Calculated properties

Q: What does DFT (r2SCAN) give for TiWReAu (P4/nmm)?
A: The formation enthalpy is -0.28 eV atom⁻¹.

Task: estimate the DFT (r2SCAN) result for CaLu2O4 (Cmcm).
Answer: compression modulus 143 GPa

Q: What does hybrid DFT (HSE06) give for C12H11N3O3 (#2)?
A: The computed bandgap energy is 2.84 eV.

Q: What does DFT (r2SCAN) give for MgNaPb (#129)?
A: The density is 5.05 g cm⁻³, the energy relative to competing phases is 12 meV atom⁻¹, the energy of cohesion is 2.09 eV atom⁻¹ and the density of states at the Fermi level is 0.39 per eV per atom.

Task: estimate the HSEsol result for 2H-molybdenum(IV) telluride (#194).
Answer: computed smallest direct gap 1.406 eV
When MoTe2 (P63/mmc) is measured, the smallest direct gap is 1.06 eV (roughly, as the A exciton's energy, at an unstated temperature, by spectroscopic ellipsometry, on exfoliated multilayer flakes).

Task: estimate the DFT (r2SCAN) result for CuFeMn2N (#123).
Answer: CIE 1976 lightness 73, a* -2, CIELAB b* 5 and chroma C* 6

Task: estimate the r2SCAN with HSE06 band edges result for YIr on 4H-SiC(0001) (remark: this method failed its lab check).
Answer: E_c − E_F at the interface 1.40 eV and E_F − E_v at the interface 1.74 eV

Task: estimate the DFT (PBEsol) result for C2GeSi3(010) surface (#8) (4.7 Å thick).
Answer: electronic DOS in a window of about ±0.2 eV centered on the Fermi energy 0.359 states/eV per atom

Q: What does DFT (r2SCAN) give for RhPt3 (I4/mmm)?
A: The cell volume per atom is 15.0 A^3/atom.

Task: estimate the r2SCAN and r2SCAN+rVV10 result for In2Se2Te2Zn (#5).
Answer: max. EO coefficient r_ij 6.96 pm/V, largest EO figure of merit n³r 166 pm/V and max. EO figure of merit n³r/ε_r (ε_r parallel to the field) 14.8 pm/V

Q: What does DFT (r2SCAN) give for In5LaRh(001) surface (#123) (outermost layer 2 In, subsurface Rh)?
A: The work function is 4.04 eV.

Task: estimate the r2SCAN+U result for BaMg4Mn6O15 (#229).
Answer: compression modulus 138 GPa

Task: estimate the r2SCAN+rVV10 result for Cd2PtBr8 (C2/m).
Answer: b-axis electron effective mass 5.0 m_e, effective electron mass at 2° to the a* axis 6.0 m_e and effective electron mass at 2° to the c direction 9.7 m_e

Q: What does DFT (r2SCAN) give for BaPt5Sn3 (#63)?
A: The formation enthalpy is -0.65 eV atom⁻¹.

Q: What does DFT (r2SCAN) give for InO6Ra2Zr (#225)?
A: The magnitude of the O spin magnetic moment with spin-orbit coupling is 0.17 μ_B and the total spin magnetization with SOC is 0.99 μB per formula unit.

Q: What does PBEsol + SOC give for BiLaS (#129)?
A: The temperature coefficient of resistance (TCR) at room temperature is 0.35 % per K, the resistivity ρ at T = 77 K is 2.7 μΩ-cm, the 8 nm wire resistivity at room temperature along the best of three axes is 44 μΩ-cm, the 300 K current-weighted mean free path of conduction electrons is 23 nm, the Drude lifetime τ_D at room temperature is 21 fs and the electronic thermal conductivity from the Wiedemann–Franz law at room temperature is 53 W m-1 K-1.